DFT results

| formula | space group | functional | remark | Θ_CW [K] | experimental value |
|---|---|---|---|---|---|
| Ni5O4(AsO4)2 | C2 | r²SCAN+U | - | 39 | - |
| Y2AlVO6 | No. 14 | r²SCAN+U | - | 0.29 | - |
| MgNiCo2O6 | P-1 | r²SCAN | - | -186 | - |
| MnSb2O6 | P321 | r²SCAN+U | - | -28 | Curie-Weiss temperature = -19.6 K (from the magnetic susceptibility, on a powder) |
| ScWO4 | No. 65 | r²SCAN+U | - | 53 | - |
| beryllium chromite | No. 62 | r²SCAN+U | - | -15 | - |
| Ti2TeS2 | No. 11 | r²SCAN | - | 333 | - |
| CuMoTeO6 | P21212 | r²SCAN+U+rVV10 | - | 13 | - |
| chromous oxide | No. 66 | r²SCAN | - | -581 | - |
| tapiolite-(Mn) (manganese(II) tantalate) | - | r²SCAN+U | - | -18 | MnTa2O6 (Pbcn): Curie-Weiss temperature = -22 K (ceramic, Curie-Weiss fit 90-300 K) |
| HfWCr | No. 74 | r²SCAN | The state that began with all its spins parallel has lost its moments, and lies 11 meV per spin above this order in r2SCAN, which is far less than parallel spins do in the model. So its spins don't follow the model, and none of these values can be relied on | -296 | - |
| YTi2Ga4 | No. 139 | r²SCAN | - | 269 | - |